Ga2NP (space group #160), (0001) biaxial strain, ε = -3%
functional: SevenNet-0 (machine-learned potential)
volume per atom: 16 A^3/atom

VMoN (space group P4/nmm)
functional: HISS
volume per atom: 11 A^3/atom

intermetallic CoNi2Cu3Sn6 (space group #148)
functional: SOGGA
volume per atom: 17 A^3/atom

HgCs2GeCl6 (space group #225)
functional: r2SCAN+rVV10
volume per atom: 29 A^3/atom

lutetium nickel carbide (LuNiC2) (space group #38)
functional: r2SCAN+D4
volume per atom: 11 A^3/atom

LuSrGe4N7 (space group #186)
functional: r²SCAN
volume per atom: 13 A^3/atom

Sn2Cd2SiO8 (space group #12), at 5 gigapascals
functional: GGA-PBEsol
volume per atom: 12 A^3/atom

magnesium manganese gallium nitride (Mg2MnGaN4) (space group #31)
functional: r²SCAN
volume per atom: 12 A^3/atom

L12 Al3Ti
functional: EAM (force field)
volume per atom: 17 A^3/atom

intermetallic PuIn2 (space group #65)
functional: r²SCAN
remark: not the ground state; doubtful: it relaxed to a cell whose proportions differ from the given one's by over 8%
volume per atom: 26 A^3/atom

barium manganese gallium germanide (BaMnGa2Ge) (space group #123), (100) biaxial strain, ε = +2.4%
functional: WC
volume per atom: 22 A^3/atom

CdZnS2 (space group P-4m2), at 1.5 GPa
functional: optPBE-vdW
volume per atom: 23 A^3/atom

bismuth copper oxide (BiCu4O3) (space group #5), non-spin-polarized
functional: r2SCAN+rVV10
volume per atom: 13 A^3/atom

intermetallic Pd7In (space group #139), -3% [001] uniaxial strain
functional: r²SCAN
volume per atom: 15 A^3/atom

IF (space group #63)
functional: rVV10
remark: doubtful: it relaxed to a cell whose proportions differ from the given one's by over 8%
volume per atom: 27 A^3/atom

vanadium boride (V5B6) (space group #65)
functional: r²SCAN
volume per atom: 9 A^3/atom

TiV2O6 (space group C2/m)
functional: r2SCAN+U
volume per atom: 12 A^3/atom

ZrPd9Au2 (space group P4/mmm)
functional: r²SCAN
volume per atom: 16 A^3/atom

Rh2Lu Laves phase
functional: vdW-DF2
volume per atom: 19 A^3/atom
experiment: volume = 17.04 Å³/atom (diffraction)

VTe4 (space group P4/mcc)
functional: r2SCAN+rVV10
volume per atom: 29 A^3/atom

SnGaAlZnLa (space group #99)
functional: r²SCAN
volume per atom: 22 A^3/atom

molybdenum silicide (Mo8Si15) (space group #12)
functional: r²SCAN
volume per atom: 13 A^3/atom

potassium tin sulfide (K2Sn2S3) (space group #199)
functional: r2SCAN+rVV10
volume per atom: 31 A^3/atom

tantalum tin oxide (Ta2SnO6) (space group #15), at 20 gigapascals
functional: HSE
volume per atom: 11 A^3/atom
experiment: Ta2SnO6 (Cc) at ambient pressure: volume = 12.85 Å³/atom (diffraction)